With HSE06, we obtain for Pb2EuS3 [P-3m1, trigonal] a calculated minimum direct energy gap of 1.02 eV. With HSE06, we obtain for Cs3Ce2ZrS6 [C2/m] a calculated minimum direct energy gap of 0.48 eV. Calculations on V2O5 [Fdd2] with GW (G₀W₀@r2SCAN) yield a calculated minimum direct energy gap of 5.10 eV, a spectral weight of the quasiparticle peak at the VBM of 0.71 and a quasiparticle weight at the conduction band minimum of 0.72. Measurements on V2O5 (Pmmn) find a smallest direct gap of 2.3 eV (powder, diffuse reflectance). Calculations on TiTaO3N [P212121, orthorhombic] with r2SCANh yield a calculated minimum direct energy gap of 3.30 eV, a calculated fundamental gap including spin–orbit effects of 3.26 eV, a calculated density of 7.96 g/cm^3 and a decomposition energy ΔE_d (compound minus competing phases) of 66 meV per atom. With r2SCAN+rVV10, we obtain for AgAlF8 [C2/m] (no spin) a calculated minimum direct energy gap of 1.06 eV. With HSE06, we obtain for Cs2PbCe2Se6 [C2/m, monoclinic] a calculated minimum direct energy gap of 1.68 eV, a calculated fundamental gap including spin–orbit effects of 1.48 eV and a calculated smallest direct gap including spin–orbit coupling (SOC) of 1.51 eV. With r2SCAN, we obtain for CsK2PaF8 [I-4m2, tetragonal] a calculated minimum direct energy gap of 5.02 eV and a calculated fundamental gap including spin–orbit effects of 4.78 eV. With HSE06, we obtain for BaCa2MgSe4 [Cmcm, orthorhombic] a calculated minimum direct energy gap of 3.00 eV and a calculated fundamental gap including spin–orbit effects of 2.68 eV. Calculations on Na2PaNpO6 [P21/c] with HSE06 yield a calculated minimum direct energy gap of 3.11 eV. With GW (G₀W₀@r2SCAN), we obtain for CaFeOSe [Cmc21, orthorhombic] a calculated minimum direct energy gap of 2.05 eV, a calculated fundamental gap including spin–orbit effects of 1.91 eV, a spectral weight of the quasiparticle peak at the VBM of 0.63 and a quasiparticle weight at the conduction band minimum of 0.73. Measurements on it find a band gap of 2.11 eV (polar orthorhombic layered polymorph (Cmc21), powder, diffuse reflectance UV-visible spectroscopy). With HSE06, we obtain for BeCN2 [Cc, monoclinic] a calculated minimum direct energy gap of 3.20 eV. Calculations on C28H32N2Si2 [P-1, triclinic] with r2SCAN+rVV10 yield a calculated minimum direct energy gap of 2.60 eV. Calculations on CsAgYBr5 [C2/c, monoclinic] with HSE06 yield a calculated minimum direct energy gap of 4.16 eV and a calculated fundamental gap including spin–orbit effects of 4.12 eV. Calculations on SrCaVF6 [P-31c, trigonal] with HSE06 yield a calculated minimum direct energy gap of 3.41 eV. With HSE06, we obtain for orthorhombic antiperovskite Ca3SiO [Pnma, orthorhombic] a calculated minimum direct energy gap of 0.61 eV and a calculated fundamental gap including spin–orbit effects of 0.60 eV. As measured, it has a band gap of 0.87 eV (powder, diffuse reflectance). With HSE06, we obtain for La3TiSe6 [Cmc21, orthorhombic] a calculated minimum direct energy gap of 1.73 eV. With HSE06, we obtain for Bi2Ge2O7 [C2/m] a calculated minimum direct energy gap of 3.16 eV and a calculated fundamental gap including spin–orbit effects of 2.77 eV. Calculations on C4H12CuN2O4 [P21/c] with HSE06 yield a calculated minimum direct energy gap of 4.73 eV. Calculations on NH4ZnBr3 [P1, triclinic] with HSE06 yield a calculated minimum direct energy gap of 4.71 eV and a calculated fundamental gap including spin–orbit effects of 4.64 eV. With HSE06, we obtain for PtSeS [R-3m, rhombohedral] a calculated minimum direct energy gap of 1.53 eV, a calculated fundamental gap including spin–orbit effects of 1.16 eV and a calculated smallest direct gap including spin–orbit coupling (SOC) of 1.55 eV. With HSE06, we obtain for Rb2Th(SH)2S2 [C2/m, monoclinic] a calculated minimum direct energy gap of 3.44 eV, a calculated fundamental gap including spin–orbit effects of 3.45 eV and a calculated smallest direct gap including spin–orbit coupling (SOC) of 3.45 eV. With r2SCAN+rVV10, we obtain for Tl2Y2ZrSe6 [C2/m] a calculated minimum direct energy gap of 1.71 eV and a calculated fundamental gap including spin–orbit effects of 1.12 eV. With HSE06, we obtain for rhombohedral AgTaO3 [R3c, rhombohedral] a calculated minimum direct energy gap of 3.55 eV, a calculated fundamental gap including spin–orbit effects of 3.40 eV and a calculated smallest direct gap including spin–orbit coupling (SOC) of 3.42 eV. Calculations on Th10Hf5TiO32 [P2, monoclinic] with HSE06 yield a calculated minimum direct energy gap of 5.27 eV. Calculations on C15H18ClF2NO [C2, monoclinic] with HSE06 yield a calculated minimum direct energy gap of 5.08 eV and a calculated fundamental gap including spin–orbit effects of 5.03 eV. With r2SCAN, we obtain for Na3BiCd2O6 [C2/m] a calculated minimum direct energy gap of 1.51 eV and a calculated fundamental gap including spin–orbit effects of 1.44 eV. Calculations on Ca3HfSnO7 [Pmc21, orthorhombic] with HSE06 yield a calculated minimum direct energy gap of 4.50 eV and a calculated fundamental gap including spin–orbit effects of 4.42 eV. With HSE06, we obtain for Li2In2AlGe2As [Imm2] a calculated minimum direct energy gap of 0.66 eV. Calculations on Rb2MgGeCl6 [Fm-3m, cubic] with HSE06 yield a calculated minimum direct energy gap of 4.39 eV and a calculated fundamental gap including spin–orbit effects of 4.00 eV. Calculations on C2H6ONCl [P21/m, monoclinic] with HSE06 yield a calculated minimum direct energy gap of 5.92 eV and a calculated fundamental gap including spin–orbit effects of 5.75 eV. Calculations on CsK2Na3Cl6 [C2/m, monoclinic] with HSE06 yield a calculated minimum direct energy gap of 6.24 eV and a calculated fundamental gap including spin–orbit effects of 6.22 eV. Calculations on NaInGe2O6 [C2/c, monoclinic] with HSE06 yield a calculated minimum direct energy gap of 4.58 eV and a calculated fundamental gap including spin–orbit effects of 4.37 eV.